The element potassium has an electron affinity of 0.50 eV.

What is the electron affinity of lanthanum? It is 0.56 eV.

Rhodium has an electron affinity of 1.14 eV.

In the gas phase, zirconium has an electron affinity of 0.43 eV as a free atom.

What is the electron affinity of iridium? It is 1.56 eV.

In the gas phase, europium has an electron affinity of 0.12 eV as a free atom.

The electron affinity of the niobium atom is 0.92 eV.

Manganese has no positive electron affinity: its atomic anion is unbound.

The element tin has an electron affinity of 1.11 eV.

The element gallium has an electron affinity of 0.30 eV.